Calculated properties

Compound, Space group, System, experimental value, Method, Atomic volume [Å³/atom]
LaRhIrSnP, P4/nmm, -, -, r2SCAN, 18.9
scheelite-type zirconium orthosilicate, -, ε_biax = +2.4% in the (001) plane, unstrained ZrSiO4 (I41/a): volume 10.09 Å³/atom (diffraction), HSE06, 10.0
Cs2Th5Sb6, R-3m, -, -, r2SCAN+rVV10, 39.4
barium zinc tungstate (Ba₂ZnWO₆), R-3m, -, Ba2ZnWO6 (Fm-3m): volume 13.37 Å³/atom (diffraction), HSE06, 14.0
PmPbTlBr₆, P-31c, -, -, r2SCAN+rVV10, 37.8
Zr₈Mg, I4/mmm, -, -, r2SCAN, 23.2
CsCeBr4, Cmcm, -, -, r2SCAN+U, 44.7
Nb₃V, P4/mmm, -, -, r2SCAN, 16.9
Rb₅SbO₄Br₂, Amm2, -, -, r2SCAN+rVV10, 26.7
PdAg₃YO₄, C2/c, -, -, r2SCAN, 13.8
PbFeO₄B, Pnma, -, "volume 12.39 Å³/atom (293 K, diffraction)", vdW-DF2, 13.2
Sn₄NiEr, Cmmm, -, -, r2SCAN, 22.9